DFT results

Within r2SCAN+rVV10, tetragonal LaSbTe (space group No. 139) is found to have a calculated band gap with spin-orbit coupling of 0.00 eV.
A native vanadium interstitial in orthorhombic Mg$_2$N$_3$V (space group No. 36) was studied in HSE06 (remark: further charges may be stable), where its transition level above valence band (+4/+3) equals 0.65 eV, its transition level below conduction band (+4/+3) equals 2.41 eV, its transition level above valence band (+3/+2) equals 1.30 eV, its transition level below conduction band (+3/+2) equals 1.76 eV, its transition level above valence band (+2/+1) equals 1.79 eV and its transition level below conduction band (+2/+1) equals 1.26 eV.
Within DD-RSH-CAM, a Mg dopant on a Ga site in tetragonal ordered Ga$_{0.5}$Al$_{0.5}$Sb (space group No. 115) is found to have a transition level above valence band (0/-1) of 0.02 eV and a transition level below conduction band (0/-1) of 1.14 eV.
Within PBEsol, cubic PdRhYZn (space group No. 216) is found to have a lowest optical phonon at the zone centre (negative if imaginary) of 122.3 cm⁻¹.
Within r2SCAN+rVV10 with HSE06 band edges, Fm-3m La(111) on Fddd RuGa2(010) (remark: this method failed a lab check: a barrier's change between two metals on one substrate) is found to have an electron barrier of 0.76 eV and a hole barrier of -0.17 eV.
A Co dopant on an In site (site 2 of 2) in ε-indium(II) selenide (space group No. 187) (substitution level 1/16) was studied in LDA, where its calculated gap between filled and empty levels equals 0.000 eV.
Within r²SCAN, triclinic AlSi (space group No. 2) is found to have a net magnetic moment of 0.0 μB per atom.
Within r2SCAN+U+rVV10, trigonal Cl$_6$CrInSn (space group No. 149) is found to have a field gradient Vzz (In) of -0.67 ×10²¹ V/m², a field gradient's asymmetry (In) of 0.01, a quadrupole coupling size (In) of 12.6 MHz, a highest NQR line (In) of 2.10 MHz, a field gradient Vzz (Cr) of 0.111 ×10²¹ V/m² and a field gradient's asymmetry (Cr) of 0.07.
Within r²SCAN, YPd2Ga3 (space group Cmcm) is found to have a reflectance (450 nm) of 50 %, a reflectance (550 nm) of 50 %, a reflectance (633 nm) of 55 % and a reflectance (650 nm) of 55 %.
Within LDA, Sn5Ge3Te4 (space group Cm) (remark: doubtful: it includes the strain energy of another functional's geometry) is found to have an energy of mixing from Sn2Te and Ge2Te in the Cmcm structure of 45.75 meV/atom.
Within r²SCAN, triclinic Au$_2$InSScSe$_3$ (space group No. 1) is found to have a volume of 25 Å³ per atom.
tetragonal Ag$_3$Al$_4$SiSr$_2$ (space group No. 115) was studied in r²SCAN, where its nearest neighbours (Ag–Al) equals 2.63 Å, its nearest neighbours (Al–Si) equals 2.63 Å and its nearest neighbours (Sr–Ag) equals 3.35 Å.
monoclinic Cd$_2$Se$_3$TeZn$_2$ (space group No. 5) was studied in r2SCAN and r2SCAN+rVV10, where its electronic permittivity equals 6.86, its ionic permittivity equals 3.22, its refractive index equals 2.62, its birefringence equals 0.028, its reflectance below the gap equals 0.200 and its electronic polarisability equals 33.6 Å³ per formula unit.
rhombohedral Ba$_3$KNbO$_6$ (space group No. 167) was studied in r²SCAN, where its mean Bader basin volume (K) equals 17.8 Å³, its mean Bader basin volume (Ba) equals 24.6 Å³, its mean Bader basin volume (Nb) equals 9.0 Å³ and its mean Bader basin volume (O) equals 15.1 Å³.
A Mn dopant on an In site (11-fold site) in trigonal In$_3$Ni$_2$ (space group No. 164) (substitution level 1/18) was studied in r²SCAN, where its lattice constant a equals 4.368 Å, its lattice constant c equals 5.278 Å, its mean distance from the doped site to its 11 nearest neighbours equals 2.833 Å and its change in volume per atom equals -0.871 %.
Within r²SCAN, a (0001)-oriented surface of trigonal O$_6$PdSrW (space group No. 149) (top layer half a layer of Sr, then 3 O) is found to have an outer atoms move out from slab middle (Sr) of -0.51 Å.
Within r²SCAN, tetragonal CdIn$_5$La$_2$ (space group No. 139) is found to have a colour CIELAB (L*) of 89, a colour CIELAB (a*) of -1, a colour CIELAB (b*) of 5 and a colour CIELAB (C*) of 5.
Within r2SCAN+U, YbCrO$_3$ orthochromite is found to have a gap slope with pressure of -0.1 meV/GPa, a calculated gap slope with log volume of 0.02 eV, a calculated least direct gap slope with log volume of 0.01 eV, a log moment slope with log volume of 0.25 and a hydrostatic bulk modulus of 209 GPa.
triclinic F$_{19}$O$_5$V$_6$ (space group No. 1) was studied in HSE06, where its calculated least direct gap equals 3.54 eV.
Within r²SCAN, orthorhombic CuPdY (space group No. 63) is found to have a field gradient Vzz (Y) of -3.81 ×10²¹ V/m², a field gradient's asymmetry (Y) of 0.92, a field gradient Vzz (Pd) of 7.41 ×10²¹ V/m², a field gradient's asymmetry (Pd) of 0.61, a quadrupole coupling size (Pd) of 118 MHz and a highest NQR line (Pd) of 33.3 MHz.
Recoil-free γ-ray resonance absorption by ruthenium-99 in cubic LaO$_6$Ra$_2$Ru (space group No. 225) was studied in r²SCAN, where its isomer shift against Ru metal (Ru) equals 0.08 mm/s, its quadrupole coupling (Ru) equals 0.00 mm/s, its field gradient Vzz (Ru) equals 0.029 ×10²¹ V/m² and its field gradient's asymmetry (Ru) equals 0.07.
Within r²SCAN, monoclinic Ba$_2$Cd$_2$Cu$_2$S$_5$ (space group No. 12) (uniaxial strain ε = +1% along [001]) is found to have a longest distance from Cu to its first shell of neighbours of 2.303 Å and a mean transverse strain of -0.224 %.
Within r²SCAN, hexagonal La$_5$Sb$_3$ (space group No. 193) is found to have a Curie Weiss temperature of 3.8 K.
cubic GaPdSb (space group No. 216) was studied in r²SCAN, where its reflectance (450 nm) equals 65 %, its reflectance (550 nm) equals 58 %, its reflectance (633 nm) equals 53 % and its reflectance (650 nm) equals 52 %.
TaSeAt (space group F-43m) was studied in HSE06, where its calculated band gap equals 0.3 eV.
monoclinic hexavanadium tridecaoxide (V$_6$O$_{13}$) (space group No. 12) was studied in optB88-vdW, where its volume equals 12 Å³ per atom. When it is measured, the volume is 11.49 Å³/atom (diffraction).
Within r2SCAN+U, triclinic Bi$_4$Fe$_5$LaO$_{15}$ (space group No. 1) is found to have a sizes of spin moments (with spin-orbit coupling, Fe) of 3.89 μB.
Ni5Ir (space group P4/mmm) was studied in r²SCAN, where its volume equals 11 Å³ per atom.
Within r²SCAN, tetragonal AuCFeSc$_2$ (space group No. 123) (at a pressure of 4 GPa) is found to have a volume of 15 Å³ per atom.
monoclinic BeCN$_2$ (space group No. 9) was studied in r²SCAN, where its volume equals 7 Å³ per atom.
Within r2SCAN+rVV10, TlBiGe2Te6 (space group R3) is found to have a density of 6.70 g/cm³ and a cohesive energy of 2.94 eV/atom.
BaCu8As4 (space group I4/m) was studied in r²SCAN, where its unscreened plasma energy of free electrons equals 3.29 eV, its least unscreened plasma energy over polarisations equals 2.47 eV, its sunlight absorbed by an opaque piece equals 53 %, its daylight through a 10 nm film equals 29 % and its mean interband ε2 from 800 to 2500 nm equals 14.